{"compound": "Pd2Pt3Ge2", "space_group": "C2/m", "method": "r2SCAN", "Pd 4d contribution to N(E_F) in states per eV per Pd atom": 0.25, "Pt 5d contribution to N(E_F) in states per eV per Pt atom": 0.32, "Ge 4s contribution to N(E_F) in states per eV per Ge atom": 0.084, "Ge 4p contribution to N(E_F) in states per eV per Ge atom": 0.27}
{"compound": "Ti3PtS6Se2", "space_group": "P3m1", "method": "HSE06+D3(BJ)", "remark": "doubtful", "calculated min. direct gap [eV]": 0.712}
{"compound": "Nb4Ni3", "space_group": "P6/mmm", "system": "at the lattice parameters of Nb4Au3", "method": "PBEsol", "bulk modulus [GPa]": 79}
{"compound": "Fe2Pd5", "space_group": "C2/c", "system": "(001) face, 7.0 Å thick film", "method": "HSE06", "calculated band gap [eV]": 0.00}
{"compound": "La6Rh3Cu", "space_group": "P2_1/m", "method": "r2SCAN", "average Bader charge of La [e]": 1.15, "average Bader charge of Rh [e]": -1.85, "average Bader charge of Cu [e]": -1.35}
{"compound": "Fe3Ni13", "space_group": "P-6m2", "method": "r2SCAN", "remark": "metallic, and in good metals electrons carry most of the heat", "bulk/shear modulus ratio": 2.07, "longitudinal wave speed c_L [km/s]": 6.22, "shear wave velocity [km/s]": 3.37, "v_m [km/s]": 3.76, "θ_D [K]": 508, "κ_L,min [W/m-K]": 1.5}
{"compound": "barium gallate", "space_group": "P6_322", "method": "PBEsol", "lowest zone-centre optic mode frequency (negative when imaginary) [cm-1]": -94.25, "mean electronic dielectric constant ε_∞": 3.499, "polarization-averaged long-wavelength refractive index": 1.871, "refractive index difference n_e − n_o": -0.017}
{"compound": "Pb4V2O4(Se2O5)(SeO3)4", "space_group": "Fdd2", "method": "r²SCAN+rVV10", "a [Å]": 12.246, "b-axis length [Å]": 24.546, "lattice parameter c [Å]": 12.897, "experiment": "a = 12.215, b = 25.029, c = 13.015 Å (296 K, diffraction, on the paper's own axes)"}